First-principles data

NZP-type SrTi₄(PO₄)₆, 300 K by r²SCAN → phonon thermal conductivity along the a axis 1.4 W m⁻¹ K⁻¹, b-axis lattice thermal conductivity 1.4 W m⁻¹ K⁻¹, lattice thermal conductivity along [001] 1.5 W m⁻¹ K⁻¹
B19 TiAu (Pmma), at 600 K by r²SCAN (remark: metallic, and in good metals electrons carry most of the heat; the lattice part leaves out scattering by electrons, so may be too high) → lattice thermal conductivity 2.5 W m⁻¹ K⁻¹, monoisotopic lattice thermal conductivity 2.5 W m⁻¹ K⁻¹, lattice thermal conductivity κ_L for 100 nm grains 2.0 W m⁻¹ K⁻¹, phonon thermal diffusivity 1.0 mm²/s, isochoric volumetric heat capacity 2.43 MJ/(m³ K), anharmonic phonon linewidth as a percentage of phonon frequency (weighted by heat capacity) 3.5
zircon-type ScAsO4 (I41/amd), at 600 K by r²SCAN → lattice thermal conductivity 5.1 W m⁻¹ K⁻¹, monoisotopic lattice thermal conductivity 5.1 W m⁻¹ K⁻¹, lattice thermal conductivity κ_L for 100 nm grains 4.3 W m⁻¹ K⁻¹, phonon thermal diffusivity 1.6 mm²/s, isochoric volumetric heat capacity 3.24 MJ/(m³ K), anharmonic phonon linewidth as a percentage of phonon frequency (weighted by heat capacity) 3.6
Zn2Fe3RhO8 (R-3m), at 300 K by r2SCAN+U → lattice thermal conductivity 21 W m⁻¹ K⁻¹, monoisotopic lattice thermal conductivity 22 W m⁻¹ K⁻¹, lattice thermal conductivity κ_L for 100 nm grains 9.1 W m⁻¹ K⁻¹, phonon thermal diffusivity 7.3 mm²/s, isochoric volumetric heat capacity 2.94 MJ/(m³ K), anharmonic phonon linewidth as a percentage of phonon frequency (weighted by heat capacity) 1.3
YAu2(SO4)4 (C2/m), at 300 K by r²SCAN → lattice thermal conductivity 2.1 W m⁻¹ K⁻¹, monoisotopic lattice thermal conductivity 2.1 W m⁻¹ K⁻¹, lattice thermal conductivity κ_L for 100 nm grains 1.8 W m⁻¹ K⁻¹, phonon thermal diffusivity 1.1 mm²/s, isochoric volumetric heat capacity 1.94 MJ/(m³ K), anharmonic phonon linewidth as a percentage of phonon frequency (weighted by heat capacity) 2.6
Hg₂CdS₃ (#36), 300 K by r2SCAN+rVV10 → lattice thermal conductivity 0.56 W m⁻¹ K⁻¹, monoisotopic lattice thermal conductivity 0.56 W m⁻¹ K⁻¹, lattice thermal conductivity κ_L for 100 nm grains 0.50 W m⁻¹ K⁻¹, phonon thermal diffusivity 0.37 mm²/s, isochoric volumetric heat capacity 1.53 MJ/(m³ K), anharmonic phonon linewidth as a percentage of phonon frequency (weighted by heat capacity) 7.1
Y₄C₇ (#14), 300 K by r²SCAN → lattice thermal conductivity 6.4 W m⁻¹ K⁻¹, monoisotopic lattice thermal conductivity 6.4 W m⁻¹ K⁻¹, lattice thermal conductivity κ_L for 100 nm grains 4.2 W m⁻¹ K⁻¹, phonon thermal diffusivity 3.1 mm²/s, isochoric volumetric heat capacity 2.06 MJ/(m³ K), anharmonic phonon linewidth as a percentage of phonon frequency (weighted by heat capacity) 1.4
YSF (#62), 300 K by r²SCAN → phonon thermal conductivity along the a axis 2.6 W m⁻¹ K⁻¹, b-axis lattice thermal conductivity 5.8 W m⁻¹ K⁻¹, lattice thermal conductivity along [001] 4.6 W m⁻¹ K⁻¹
Fe3(BO3)2 (Pnnm), at 300 K by r2SCAN+U → lattice thermal conductivity 4.6 W m⁻¹ K⁻¹, monoisotopic lattice thermal conductivity 4.7 W m⁻¹ K⁻¹, lattice thermal conductivity κ_L for 100 nm grains 3.5 W m⁻¹ K⁻¹, phonon thermal diffusivity 1.6 mm²/s, isochoric volumetric heat capacity 2.81 MJ/(m³ K), anharmonic phonon linewidth as a percentage of phonon frequency (weighted by heat capacity) 2.8
m-GaTe, 300 K by r2SCAN+rVV10 → phonon thermal conductivity along the a axis 2.2 W m⁻¹ K⁻¹, b-axis lattice thermal conductivity 10 W m⁻¹ K⁻¹, lattice thermal conductivity along [001] 2.8 W m⁻¹ K⁻¹ [lab value: thermal conductivity = 8 W/(m K) (single crystal, 300 K, laser flash)]
TiP₂Se₆ (#146), 300 K by r2SCAN+rVV10 → phonon thermal conductivity along the a axis 5.2 W m⁻¹ K⁻¹, b-axis lattice thermal conductivity 5.2 W m⁻¹ K⁻¹, lattice thermal conductivity along [001] 1.1 W m⁻¹ K⁻¹
4H-ZnS (#186), 300 K by r²SCAN → lattice thermal conductivity 31 W m⁻¹ K⁻¹, monoisotopic lattice thermal conductivity 34 W m⁻¹ K⁻¹, lattice thermal conductivity κ_L for 100 nm grains 9.4 W m⁻¹ K⁻¹, phonon thermal diffusivity 16 mm²/s, isochoric volumetric heat capacity 1.91 MJ/(m³ K), anharmonic phonon linewidth as a percentage of phonon frequency (weighted by heat capacity) 1.8 [lab value: ZnS (phase not stated): thermal conductivity = 0.27 W/(cm K) (300 K, pulse method)]
Ba₂P₇I (#11), 600 K by r2SCAN+rVV10 → lattice thermal conductivity 0.73 W m⁻¹ K⁻¹, monoisotopic lattice thermal conductivity 0.73 W m⁻¹ K⁻¹, lattice thermal conductivity κ_L for 100 nm grains 0.64 W m⁻¹ K⁻¹, phonon thermal diffusivity 0.48 mm²/s, isochoric volumetric heat capacity 1.51 MJ/(m³ K), anharmonic phonon linewidth as a percentage of phonon frequency (weighted by heat capacity) 4.5
BaLaAgS3 (Pnma), at 600 K by r2SCAN+rVV10 → lattice thermal conductivity 0.86 W m⁻¹ K⁻¹, monoisotopic lattice thermal conductivity 0.86 W m⁻¹ K⁻¹, lattice thermal conductivity κ_L for 100 nm grains 0.76 W m⁻¹ K⁻¹, phonon thermal diffusivity 0.55 mm²/s, isochoric volumetric heat capacity 1.57 MJ/(m³ K), anharmonic phonon linewidth as a percentage of phonon frequency (weighted by heat capacity) 5.1
Na2PdO3 (C2/m), at 300 K by r²SCAN → lattice thermal conductivity 11 W m⁻¹ K⁻¹, monoisotopic lattice thermal conductivity 11 W m⁻¹ K⁻¹, lattice thermal conductivity κ_L for 100 nm grains 8.0 W m⁻¹ K⁻¹, phonon thermal diffusivity 3.8 mm²/s, isochoric volumetric heat capacity 2.97 MJ/(m³ K), anharmonic phonon linewidth as a percentage of phonon frequency (weighted by heat capacity) 1.0
HP-(VO)₂P₂O₇, 600 K by r2SCAN+U → phonon thermal conductivity along the a axis 3.9 W m⁻¹ K⁻¹, b-axis lattice thermal conductivity 3.9 W m⁻¹ K⁻¹, lattice thermal conductivity along [001] 3.4 W m⁻¹ K⁻¹
BaCuP (#187), 300 K by r²SCAN → phonon thermal conductivity along the a axis 3.7 W m⁻¹ K⁻¹, b-axis lattice thermal conductivity 3.7 W m⁻¹ K⁻¹, lattice thermal conductivity along [001] 5.6 W m⁻¹ K⁻¹
Sr₂(SeO₄)F₂ (#15), 600 K by r²SCAN → phonon thermal conductivity along the a axis 1.1 W m⁻¹ K⁻¹, b-axis lattice thermal conductivity 1.2 W m⁻¹ K⁻¹, lattice thermal conductivity along [001] 1.3 W m⁻¹ K⁻¹
HgIr₂S₄ (#227), 300 K by r²SCAN → lattice thermal conductivity 7.0 W m⁻¹ K⁻¹, monoisotopic lattice thermal conductivity 7.0 W m⁻¹ K⁻¹, lattice thermal conductivity κ_L for 100 nm grains 3.9 W m⁻¹ K⁻¹, phonon thermal diffusivity 3.7 mm²/s, isochoric volumetric heat capacity 1.90 MJ/(m³ K), anharmonic phonon linewidth as a percentage of phonon frequency (weighted by heat capacity) 1.2
CsMnCl₃ (#166), 300 K by r2SCAN+U+rVV10 → phonon thermal conductivity along the a axis 0.71 W m⁻¹ K⁻¹, b-axis lattice thermal conductivity 0.71 W m⁻¹ K⁻¹, lattice thermal conductivity along [001] 0.96 W m⁻¹ K⁻¹
Sn₃Ge (#115), 600 K by r²SCAN (remark: metallic, and in good metals electrons carry most of the heat; by PBEsol + spin-orbit coupling, their part is 32 W/(m K) at 300 K; the lattice part leaves out scattering by electrons, so may be too high) → lattice thermal conductivity 8.1 W m⁻¹ K⁻¹, monoisotopic lattice thermal conductivity 8.3 W m⁻¹ K⁻¹, lattice thermal conductivity κ_L for 100 nm grains 3.9 W m⁻¹ K⁻¹, phonon thermal diffusivity 6.3 mm²/s, isochoric volumetric heat capacity 1.28 MJ/(m³ K), anharmonic phonon linewidth as a percentage of phonon frequency (weighted by heat capacity) 1.6
NaErO₂ (#166), 600 K by r²SCAN → lattice thermal conductivity 4.6 W m⁻¹ K⁻¹, monoisotopic lattice thermal conductivity 4.6 W m⁻¹ K⁻¹, lattice thermal conductivity κ_L for 100 nm grains 3.7 W m⁻¹ K⁻¹, phonon thermal diffusivity 1.6 mm²/s, isochoric volumetric heat capacity 2.96 MJ/(m³ K), anharmonic phonon linewidth as a percentage of phonon frequency (weighted by heat capacity) 5.6
Na₃POS₃ (#36), 300 K by r²SCAN → phonon thermal conductivity along the a axis 1.1 W m⁻¹ K⁻¹, b-axis lattice thermal conductivity 0.93 W m⁻¹ K⁻¹
Mg2MnNb2O8 (C2/c), at 600 K by r2SCAN+U → phonon thermal conductivity along the a axis 2.4 W m⁻¹ K⁻¹, b-axis lattice thermal conductivity 2.5 W m⁻¹ K⁻¹, lattice thermal conductivity along [001] 3.4 W m⁻¹ K⁻¹